DFT results

Formula	Space group	System	Functional	Remark	Result	measured
BeK4As2	R-3m	-	r²SCAN with spin–orbit coupling	The undoped crystal's own electrons and holes change the coefficient by 10 μV/K or more up to 10¹⁸ per cm³ at 900 K, and the second set's often at heavier doping and lower temperature too. Those values hang on the gap, and on giving electrons and holes the same relaxation time. r2SCAN usually makes a gap too narrow. HSE06 gives these bands a gap of 1.55 eV; The holes are so heavy that they may hop rather than move in bands, which the calculation assumes	intrinsic thermopower at 900 K with a scattering rate proportional to the density of states -692 μV K⁻¹	-
FeRuMgP2	I-4m2	Pt_Ru, 1 in 5	HSE06	doubtful: it includes the strain energy of another functional's geometry	substitution energy 0.29 eV	-
Fr3LuP2O8	P-3m1	V_Fr, site 2d at 1/3 2/3 0.23, in the growth that favours it most	r²SCAN with HSE06 band edges	further charges may be stable	E_f(q = 0, EF = E_VBM) 1.09 eV; E_f(q = -1, EF = E_VBM) 2.41 eV	-
IrInBaO6	P312	-	r²SCAN	-	Vzz at the Ba nucleus -4.28 ×10²¹ V/m²; EFG asymmetry parameter η at the Ba site 0.01; absolute value of the nuclear quadrupole coupling constant of barium 24.4 MHz; maximum barium nuclear quadrupole resonance (NQR) frequency 12.2 MHz; Vzz at the In nucleus 5.58 ×10²¹ V/m²; EFG asymmetry parameter η at the In site 0.21	-
Sc2AsS	C2/m	-	GGA-PBEsol	-	density of electronic states g(E) within roughly 0.4 eV on either side of the Fermi level 0.394 states/eV per atom	-
C9H5BrO2	P21	-	r²SCAN+rVV10	-	B/G 2.19; longitudinal sound velocity 3.35 km s⁻¹; transverse sound velocity 1.79 km s⁻¹; average speed of sound 1.99 km s⁻¹; Debye characteristic temperature 269 K; glass limit of κ_lat 0.79 W/m-K	-
SrAuZn	P-6m2	-	r²SCAN	-	plasma frequency 5.55 eV; rms electron group velocity at EF 7.70 ×10⁵ m/s; ρ0 × λ 13.8 ×10⁻¹⁶ Ω m²; ωp,min 4.30 eV; max. plasma freq. 6.08 eV; product of bulk resistivity and mean free path (ρ0λ) along the optimal axis 11.9 ×10⁻¹⁶ Ω m²	-
CoAu2F8	P21/c	-	r²SCAN+U	-	atomic volume 14.0 Å^3/atom	-
Ba4Sb2O	P21/m	-	r²SCAN+rVV10	-	elastic tensor component C11 43.5 GPa; elastic tensor component C12 11.0 GPa; elastic tensor component C13 17.2 GPa; elastic tensor component C22 42.8 GPa; elastic tensor component C23 13.2 GPa; elastic tensor component C33 67.6 GPa	-
MgTa2O6	P42/mnm	+1.5% uniaxial strain along [110]	r²SCAN+SOC	-	atomic volume 11.5 Å^3/atom	unstrained MgTa2O6 (P42/mnm): volume = 11.38 Å³/atom (diffraction)
ZnCoIr2	-	(100)-cut slab, about 9 Å thick, with Mn for the outermost Co	HSE06	-	theoretical band-gap energy 0.00 eV	-
Hf2NiS4	Cm	-	r²SCAN	-	one-dimensional rms displacement of Ni atoms at 0 K 0.045 Å; one-dimensional rms displacement of Hf atoms at 0 K 0.032 Å; one-dimensional rms displacement of S atoms at 0 K 0.046 Å	-
CuZr4As	P4/mcc	-	r²SCAN	-	imaginary part of the interband dielectric function at 3 eV 12; imaginary part of the interband dielectric function at 5 eV 8.4	-
SnLi8O6	R-3	-	r²SCAN shifted to the HSE06 gap	-	direct optical absorption onset E_onset at 1 μm⁻¹ 5.96 eV; theoretical E_onset − Eg 0.05 eV; direct optical absorption onset E_onset at 10 μm⁻¹ 6.33 eV; absorption coefficient at 589 nm from direct transitions 0.00 per μm; maximum theoretical PV efficiency for a 0.5-micrometer-thick absorber (direct absorption only) 0.0 %	-
Al2Au8Cr	C2/m	-	r²SCAN	-	mean net atomic charge of Cr from Bader analysis 0.99 e; mean net atomic charge of Au from Bader analysis -0.61 e; mean net atomic charge of Al from Bader analysis 1.93 e	-
Mn4CeS8	R-3m	-	r²SCAN	-	plasma frequency 1.50 eV; rms electron group velocity at EF 2.10 ×10⁵ m/s; ρ0 × λ 50.1 ×10⁻¹⁶ Ω m²; ωp,min 1.16 eV; max. plasma freq. 1.64 eV; product of bulk resistivity and mean free path (ρ0λ) along the optimal axis 43.0 ×10⁻¹⁶ Ω m²	-
Hg2Ge2AsP3	C2	Hg_i migration, ion charge: 2, path: the easiest	HSE06 on a learned potential's paths	-	Em 0.57 eV	-
InLaO3	P21/m	-	r²SCAN	-	energy above the hull (EAH) 82 meV/atom; E_coh per atom 5.69 eV atom⁻¹; volumetric mass density 6.14 g/cc	-
ZrBaO3	R-3c	K_Ba, in the growth that favours it most	r²SCAN with HSE06 band edges	further charges may be stable	E_f(q = -1, EF = E_VBM) 1.66 eV	-
GaZn14Mg	Amm2	-	r²SCAN	-	Vzz at the Mg nucleus 1.86 ×10²¹ V/m²; EFG asymmetry parameter η at the Mg site 0.00; absolute value of the nuclear quadrupole coupling constant of magnesium 8.94 MHz; maximum magnesium nuclear quadrupole resonance (NQR) frequency 2.68 MHz; Vzz at the Ga nucleus 8.19 ×10²¹ V/m²; EFG asymmetry parameter η at the Ga site 0.73	-
VSiC2	P3m1	+1% uniaxial strain along [11-20]	MACE-MPA-0 (machine-learned potential)	-	atomic volume 11.1 Å^3/atom	-
PtFe4Mo	F-43m	-	r²SCAN	-	volume-specific absorption cross-section σ_abs/V of a small sphere in H₂O (400–700 nm) 9.7 μm²/μm³; volume-specific absorption cross-section σ_abs/V of a small sphere in H₂O (700–1350 nm) 3.6 μm²/μm³	-
Sr3Al2Si2	Immm	-	r²SCAN with spin–orbit coupling	The undoped crystal's own electrons and holes change the coefficient by 10 μV/K or more up to 10²¹ per cm³ at 300 K, up to 10²¹ at 600 K and up to 10²¹ at 900 K, and the second set's often at heavier doping and lower temperature too. Those values, of which some even have their sign reversed, hang on the overlap, and on giving electrons and holes the same relaxation time. r2SCAN can close a real gap. HSE06 gives these bands no gap	undoped a-axis Seebeck coefficient at 300 K -9 μV K⁻¹; undoped a-axis Seebeck coefficient at 600 K -18 μV K⁻¹; undoped a-axis Seebeck coefficient at 900 K -25 μV K⁻¹; intrinsic Seebeck coefficient along the b axis at 600 K 14 μV K⁻¹; intrinsic Seebeck coefficient along the b axis at 900 K 16 μV K⁻¹	-
Fe2HoBaO5	Pmma	-	r²SCAN+U	-	elastic tensor component C11 247 GPa; elastic tensor component C12 164 GPa; elastic tensor component C13 70.3 GPa; elastic tensor component C22 269 GPa; elastic tensor component C23 72.8 GPa; elastic tensor component C33 201 GPa	-